When Mg<sub>3</sub>Ni<sub>7</sub>B<sub>2</sub> [R-3m, no. 166] is calculated with DFT (r2SCAN), the bulk modulus is 146 GPa. We ran DFT (r2SCAN) on Sc<sub>2</sub>Fe<sub>3</sub>Si [P6<sub>3</sub>/mmc, no. 194] and found that its bulk modulus is 126 GPa. When La<sub>6</sub>SnO<sub>12</sub> [P-1, no. 2] is calculated with DFT (r2SCAN), the bulk modulus is 128 GPa. We ran PET-MAD-S 1.6 (machine-learned potential) on IrNTe [P2<sub>1</sub>/c, no. 14] and found that its bulk modulus is 178 GPa. We ran DFT (r2SCAN) on Zr<sub>3</sub>BS<sub>2</sub> [C2/m, no. 12] and found that its bulk modulus is 132 GPa. When Lu2CuFeO5 [P31m] is calculated with r2SCAN+U, the bulk modulus is 146 GPa. When CaHf2N3 [P63/mmc] is calculated with DFT (r2SCAN), the bulk modulus is 205 GPa. When indium monosulfide (InS) [R-3m, no. 166] is calculated with r2SCAN+rVV10, the bulk modulus is 32 GPa. When MgNb<sub>2</sub>C [R3m, no. 160] is calculated with SevenNet-0 (machine-learned potential), the bulk modulus is 111 GPa. When hexagonal FeInO<sub>3</sub> is calculated with r2SCAN+U, the bulk modulus is 188 GPa. When Cs<sub>10</sub>CaSn<sub>12</sub> [I-43m, no. 217] is calculated with DFT (r2SCAN), the bulk modulus is 16 GPa. When Ca(HSeO<sub>3</sub>)<sub>2</sub>·H<sub>2</sub>O [P-1, no. 2] is calculated with DFT (r2SCAN), the bulk modulus is 33 GPa. We ran r2SCAN+rVV10 on ordered AlSb<sub>0.5</sub>P<sub>0.5</sub> [P-4m2, no. 115] and found that its bulk modulus is 71 GPa. We ran DFT (r2SCAN) on BaSrMgWO<sub>6</sub> [F-43m, no. 216] and found that its bulk modulus is 140 GPa. We ran PET-OMat-S (machine-learned potential) on Al<sub>3</sub>PAs<sub>2</sub> [Imm2, no. 44] and found that its bulk modulus is 72 GPa. When beta-erbium dihydride is calculated with DFT (r2SCAN), the bulk modulus is 93 GPa. We ran DFT (PBEsol) on Rb<sub>2</sub>LaInO<sub>4</sub> [P2/m, no. 10] and found that its bulk modulus is 79 GPa. We ran DFT (PBEsol) on ordered Ba<sub>0.5</sub>Sr<sub>0.5</sub>AuP [P-3m1, no. 164] and found that its bulk modulus is 69 GPa. We ran DFT (r2SCAN) on Ni<sub>5</sub>Zn [Pmmn, no. 59] and found that its bulk modulus is 198 GPa. When Cu<sub>2</sub>MoO<sub>5</sub> [C2/m, no. 12] is calculated with r2SCAN+U, the bulk modulus is 64 GPa. We ran DFT (PBEsol) on ordered Hg<sub>0.5</sub>Zn<sub>0.5</sub>Te [P6<sub>3</sub>mc, no. 186] and found that its bulk modulus is 44 GPa. We ran DFT (r2SCAN) on TiSn<sub>3</sub>O<sub>8</sub> [Pmm2, no. 25] and found that its bulk modulus is 196 GPa. We ran DFT (r2SCAN) on Pd<sub>3</sub>B [P6<sub>3</sub>22, no. 182] and found that its bulk modulus is 185 GPa. When Ruddlesden-Popper BaGd<sub>2</sub>Mn<sub>2</sub>O<sub>7</sub> [P4<sub>2</sub>/mnm, no. 136] is calculated with DFT (r2SCAN), the bulk modulus is 156 GPa. When Ca<sub>2</sub>LaSi<sub>4</sub> [Immm, no. 71] is calculated with DFT (r2SCAN), the bulk modulus is 69 GPa. We ran DFT (r2SCAN) on Sc2Se2S [C2/m] and found that its bulk modulus is 55 GPa. Experimentally, RbF (Fm-3m) has a bulk modulus of 26.2 GPa. When rubidium fluoride (RbF) [Cmcm, no. 63] is calculated with DFT (r2SCAN), the bulk modulus is 34 GPa. When Ti<sub>4</sub>AlGeC<sub>2</sub> [P-6m2, no. 187] is calculated with DFT (r2SCAN), the bulk modulus is 156 GPa. In the lab, K4Si23 (Pm-3n) shows a bulk modulus of 86 GPa (clathrate, 298 K, XRD). We ran DFT (r2SCAN) on K4Si23 [Pm-3n] and found that its bulk modulus is 80 GPa. We ran DFT (r2SCAN) on Sr<sub>4</sub>HgSi [Pmn2<sub>1</sub>, no. 31] and found that its bulk modulus is 26 GPa. Experimentally, CeCoIn5 (P4/mmm) has a bulk modulus of 78.2 GPa (tetragonal HoCoGa5 type, powder, 295 K, high-pressure x-ray diffraction). When CeCoIn<sub>5</sub> [P4/mmm, no. 123] is calculated with r2SCAN+D3, the bulk modulus is 70 GPa. We ran DFT (r2SCAN) on Sr3Ir4In4 [I-43m] and found that its bulk modulus is 92 GPa.